DFT results

Task: estimate the PBE result for Rb8EuTe5 in I-4.
Answer: average volume per atom 53 Å3/atom

In experiments on CdSe (zincblende, F-43m) at ambient pressure, the band gap is 1.67 eV.
Q: What does PBEsol give for zinc-blende CdSe in F-43m (pressure: 2 GPa)?
A: The computed lowest direct band-gap energy E_dir is 0.509 eV.

In the lab, unstrained In (tetragonal, I4/mmm) shows a density of 7.29 g/cm³ (calculated from X-ray cell).
Q: What does PBEsol give for body-centered tetragonal In ([100] axis strained uniaxially by -1.2%)?
A: The crystallographic density D_x is 7.459 g cm⁻³.

Q: What does r²SCAN+rVV10, for one domain at 0 K give for TiK2O3 in Pna21?
A: The magnitude of the longitudinal piezoelectric coefficient d_33 along c is 9.5 pC/N.

Q: What does LDA give for a two-dimensional crystal of BiSbS3?
A: The computed band gap is 0.8 eV.

Task: estimate the r²SCAN, for the best-conducting or the mean polarisation result for Ag4TeS7 in Pm.
Answer: first plasmon energy E_p (best-conducting or mean polarisation) 2.05 eV

Task: estimate the PBEsol result for NbVCB in P3m1 (at the lattice parameters of VNbCN).
Answer: ρλ figure of merit for basal-plane transport 8.088 10⁻¹⁶ Ω m² and ρ_0 × λ (∥ c) 10.85 10⁻¹⁶ Ω m²

Q: What does HSE06 give for PbLiF3 in Pnma?
A: The computed direct band gap is 5.41 eV.

Q: What does r2SCAN give for BeLiKS2 in I-4m2?
A: The average volume per atom is 18 Å3/atom.

Experiment gives ScH2 (Fm-3m) a volume of 9.12 Å³/atom (diffraction).
Task: estimate the r2SCAN result for fluorite-type ScH2 in Fm-3m.
Answer: average volume per atom 9 Å3/atom

Task: estimate the r2SCAN result for Ni6Mg4Gd5La3 in Cm.
Answer: crystallographic density D_x 6.49 g cm⁻³, signed distance to the hull of all other phases (positive above) 15 meV/atom, E_coh 3.94 eV atom⁻¹ and electronic DOS g(E_F) 0.79 per eV per atom

Task: estimate the LDA result for a sheet of InGaS2 in R3m (4 layers).
Answer: cleavage energy E_cl 0.2 J/m2